Task: estimate the DFT-r2SCAN result for PaSe (No. 12).
Answer: largest atom-resolved magnetic moment 1.12 Bohr magnetons, magnetization 0.00 T and abs(P(E_F)) 0.0 %

Task: estimate the DFT-r2SCAN result for Sr₂Mg₂Hg (No. 139).
Answer: formation enthalpy -0.25 eV atom⁻¹

Q: What does r²SCAN+rVV10 give for RbBiMgNiO₆ (No. 149)?
A: The mass density is 4.97 g/cc, the energy relative to competing phases is 60 meV/atom and the cohesive energy (E_coh) is 4.24 eV atom⁻¹.

Q: What does r²SCAN+rVV10 give for magnesium chromite (No. 227)?
A: The mass density is 4.45 g/cc, the energy relative to competing phases is -38 meV/atom and the cohesive energy (E_coh) is 5.64 eV atom⁻¹.
When it is measured, the density is 4.39 g/cm³ (spinel, specific gravity).

Task: estimate the DFT (LDA) result for TlPbSb (No. 187).
Answer: formation enthalpy 0.01 eV atom⁻¹

Task: estimate the r²SCAN+rVV10 result for CsNaTiS₃ (No. 63).
Answer: mass density 3.18 g/cc, energy relative to competing phases 5 meV/atom and cohesive energy (E_coh) 4.26 eV atom⁻¹

Q: What does r²SCAN+U give for Mn₅CCl₆ (No. 216)?
A: The mass density is 2.69 g/cc and the energy relative to competing phases is 224 meV/atom.

Task: estimate the DFT-PBEsol result for YGeI (No. 164) (compare: mixture).
Answer: V_0 (PBEsol) 29.15 A^3/atom and energy of formation ΔE_f (GGA-PBEsol) -1.034 eV atom⁻¹

Task: estimate the DFT-r2SCAN result for TiVN₂ (No. 194).
Answer: mass density 5.77 g/cc, energy relative to competing phases 125 meV/atom, cohesive energy (E_coh) 6.26 eV atom⁻¹ and N(E_F) 0.65 per eV per atom

Q: What does DFT-r2SCAN give for chromium mononitride (No. 194)?
A: The largest atom-resolved magnetic moment is 2.19 Bohr magnetons, the magnetization is 0.00 T and the ferromagnetic stabilization energy relative to the lowest competing magnetic order is -422 meV per magnetic atom.
In experiments on CrN (orthorhombic, Pnma), the ordered moment is 2.4 μB (for Cr).

Q: What does DFT-HSE06 give for Ca3PN (Pnma)?
A: The calculated band gap E_g is 2.10 eV.

Q: What does DFT-r2SCAN give for MgRhTe (No. 216)?
A: The phonon-limited resistivity at 300 K along the most conductive direction (r2SCAN) is 21.32 uOhm cm, the maximum-to-minimum directional resistivity ratio from the r²SCAN functional is 1, the ρ_ph(77 K) from Ziman's formula with r2SCAN is 3.98 uOhm cm, the r2SCAN phonon-limited TCR at 300 K is 0.351 % per K, the Drude relaxation time at 300 K (r2SCAN) is 8.8 fs and the unscreened plasma frequency ω_p from the r²SCAN functional is 5.11 eV.

Q: What does rVV10 give for a nanosheet of CoCrS₂Br₂ (No. 25) (2 layers)?
A: The cleavage energy E_cl is 0.35 J m⁻².

Q: What does DFT-PBEsol give for a (100)-oriented Ni₃Fe surface (No. 139) (3.5 Å film)?
A: The near-Fermi-level density of states (DOS, window half-width ≈ 0.2 eV) is 1.244 states/eV per atom, the spin polarisation near the Fermi level is -62.55 % and the maximum site-projected spin moment is 2.926 Bohr magnetons.

Q: What does PET-OMAD-S+D3(BJ) (machine-learned potential) give for a sheet of AlCl3 (C2/m) (1 layer)?
A: The cleavage energy E_cl is 0.25 J m⁻².

Task: estimate the DFT-PBE result for wurtzite CuI (P63mc).
Answer: formation enthalpy -0.25 eV atom⁻¹
Experiment gives CuI (marshite, F-43m) a formation enthalpy of -67.8 kJ/mol (298 K).

Task: estimate the MACE-MPA-0 (machine-learned potential) result for HfPt₂Sn (No. 225).
Answer: softest optical mode frequency at q = 0 (negative if unstable) 17.65 cm-1

Q: What does GW (G0W0 from LDA) give for antifluorite Rb2Se (Fm-3m)?
A: The calculated minimum direct band gap is 3.551 eV.

Task: estimate the DFT (LDA) result for CsCl-type TlI (Pm-3m).
Answer: G_Hill 11.85 GPa, Young's modulus (Voigt–Reuss–Hill average) 31.18 GPa, elastic stiffness c11 45.98 GPa, elastic stiffness c12 19.36 GPa and elastic stiffness c44 10.96 GPa

Q: What does r²SCAN+rVV10 give for beta-Li3N (P63/mmc) (no spin)?
A: The mass density is 1.73 g/cc and the cohesive energy (E_coh) is 2.88 eV atom⁻¹.
As measured, Li3N (P6/mmm) has a density of 1.28 g/cm³.

Q: What does DFT-r2SCAN give for Ta₃HfC₄ (No. 221)?
A: The formation enthalpy is -0.85 eV atom⁻¹.

Task: estimate the DFT-r2SCAN result for K₂B₁₁C (No. 107).
Answer: cell volume per atom 10.3 A^3/atom

Task: estimate the DFT-PBE result for rock salt strontium monotelluride.
Answer: cell volume per atom 38.0 A^3/atom

Task: estimate the PBE+D3(BJ) result for zinc silicon nitride (No. 160) (-1.5% biaxial strain in the (0001) plane).
Answer: strain component in the direction normal to (0001) 0.752 %

Q: What does r²SCAN, with polar phonons by Feynman's polaron give for aluminium monoselenide (No. 58)?
A: The large-polaron mass m_pol (holes) is 1.081 m0.

Q: What does DFT-PBE give for IrSn (No. 11)?
A: The cell volume per atom is 19.7 A^3/atom.
Experiment gives IrSn (P63/mmc) a volume of 19.05 Å³/atom (diffraction).

Task: estimate the DFT-r2SCAN result for Y₂PtZn (No. 123) (+1% biaxial strain in the (001) plane).
Answer: softest optical mode frequency at q = 0 (negative if unstable) 82.75 cm-1

Task: estimate the DFT-PBE result for gold.
Answer: cell volume per atom 18.2 A^3/atom
Measurements on it find a volume of 16.96 Å³/atom (diffraction).

Q: What does AM05 give for NbTaN2 (P-3m1)?
A: The near-Fermi-level density of states (DOS, window half-width ≈ 0.2 eV) is 0.280 states/eV per atom and the ⟨v_F⟩ is 4.470 10⁵ m/s.

Task: estimate the DFT-PBEsol result for LiPdGa₂ (No. 225) (on the lattice of LiPdAl2) (remark: without LO-TO splitting).
Answer: highest-frequency Γ mode without LO–TO splitting 368 cm-1

Task: estimate the DFT-r2SCAN result for Hg₃Cd (No. 225).
Answer: mass density 11.85 g/cc, cohesive energy (E_coh) 0.58 eV atom⁻¹ and N(E_F) 0.259 per eV per atom

Q: What does DFT (LDA) give for Sn2O3 (Pmn21)?
A: The mass density is 6.49 g/cc.